Computed values

Experiment gives unstrained Ta (Im-3m) a volume of 18.06 Å³/atom (diffraction). According to HSE06, Ta (tantalum) (space group Im$\bar{3}$m) (+1% equibiaxial strain in (111)) has an atomic volume of 18 Å³/atom.
According to r2SCAN, V2Mn4Ga3 (space group P-3m1) has a V 3d partial density of states at the Fermi level per eV per V atom of 0.53, a Mn 3d partial density of states at the Fermi level per eV per Mn atom of 0.43, a Ga 4s partial density of states at the Fermi level per eV per Ga atom of 0.053 and a Ga 4p partial density of states at the Fermi level per eV per Ga atom of 0.27.
According to r2SCAN, the Ir–AlSb(110) interface has an interface energy E$_{int}$ of -0.13 J/m2.
According to r2SCAN+U, HgNiGe$_2$O$_6$ (space group C2/c) has an average QTAIM charge of Hg of 1.13 e, an average QTAIM charge of Ni of 1.40 e, an average QTAIM charge of Ge of 2.47 e and an average QTAIM charge of O of -1.24 e.
At the r2SCAN level, N on P's site next to interstitial H in zinc-blende InP (space group F-43m) shows a (+/0) level relative to the valence band maximum of 1.00 eV.
At the r2SCAN level, Zr$_2$Fe$_3$Ge (space group P6$_3$/mmc) shows a bulk elastic modulus of 135 GPa.
According to r2SCAN, La$_3$Ta$_2$O$_2$N$_5$ (space group I4/mmm) has a formation energy per atom of -2.1 eV/atom.
At the r2SCAN level, NiPtZn$_6$ (space group Fmmm) shows a CIELAB lightness L* of 85, a CIE 1976 a* coordinate of 0.00, a b* coordinate in CIELAB colour space of 5 and a CIELAB chroma C* of 5.
According to r2SCAN+rVV10, Y–Zr–Hf–Ta–O glass (24 at.% Y, 7 at.% Zr, 3.7 at.% Hf, 2.2 at.% Ta and 63 at.% O) (remark: a learned potential made the glass) has a Born effective charge averaged over Hf atoms of 4.76 e, a Born effective charge averaged over O atoms of -2.48 e, a Born effective charge averaged over Ta atoms of 5.56 e, a Born effective charge averaged over Y atoms of 3.81 e and a Born effective charge averaged over Zr atoms of 4.92 e.
At the r2SCAN level, SrAu$_2$Sn$_2$ (space group P4/nmm) (at the lattice parameters of SrAu$_2$Zn$_2$) (remark: doubtful) shows an electronic density of states near the Fermi level (within about 0.2 eV) of 0.372 states/eV per atom.
At the HSE06 level, YPaC$_2$ (space group R$\bar{3}$m) shows a calculated E$_g$ of 0.0 eV.
At the TM level, Rh$_5$InAl$_4$ (space group P4/mmm) shows an atomic volume of 14 Å³/atom.
At the HSE06 + spin-orbit coupling level, holes in CsNaS (space group P4/nmm) shows a maximum PF/τ at room temperature with a Seebeck coefficient of at least 100 μV/K in magnitude of 9.2 ×10¹⁰ W/(m K² s).
At the HSE06 level, Rb$_4$CsI$_5$ (space group Immm) shows a calculated E$_g$ of 4.9 eV.
According to r2SCAN, Pb2Hf2ZrN3 (space group I4/mmm) has an atomic volume of 17 Å³/atom.
According to r2SCAN, Li2MnHf2Se6 (space group C2/m) has a Mn 3d electron count per atom (filled states) of 5.3, an occupied Mn 3d band center relative to the valence band maximum of -2.88 eV, a Hf 5d electron count per atom (filled states) of 2.6, a Se 4p electron count per atom (filled states) of 4.8 and an occupied Se 4p band center relative to the valence band maximum of -2.71 eV.
According to r2SCAN, Zr$_{12}$Co$_6$In (space group Im$\bar{3}$) has an optical reflectivity R at 450 nm of 57 %, an optical reflectivity R at 550 nm of 53 %, an optical reflectivity R at 633 nm of 54 % and an optical reflectivity R at 650 nm of 54 %.
At the r2SCAN level, Mn$_5$Sb$_4$ (space group P$\bar{6}$m2) shows an electronic DOS at the Fermi energy of 0.59 per eV per atom.
According to r2SCAN+rVV10, Li$_2$MgZnSb$_2$ (space group P$\bar{4}$m2) has a net spin moment of 0.0 μB/atom.
At the r2SCAN level, Sc$_3$RuPt$_2$ (space group P$\bar{3}$m1) shows a real part ε$_1$ of the complex permittivity for 633 nm light of -4.0 and an imaginary relative permittivity (2nk) at 633 nm of 8.7.
According to r2SCAN, BaMgAu$_2$In (space group I$\bar{4}$m2) has a wavelength of the dip in reflectivity of 480 nm and a reflectivity at the bottom of the spectral dip of 45 %.
At the r2SCAN+rVV10 level, Bi$_4$SnS$_7$ (space group Cm) shows an elastic stiffness constant C$_{46}$ of -2.5 GPa.
In the lab, Cs2AgBiBr6 (Fm-3m) shows a smallest direct gap of 2.5 eV (film, optical absorption). At the PBEsol level, cesium silver bismuth bromide double perovskite shows a calculated minimum vertical band gap of 2.222 eV.
At the r2SCAN level, beta-hafnium molybdate (space group C2/c) shows a max. polar LO freq. of 1023 cm⁻¹.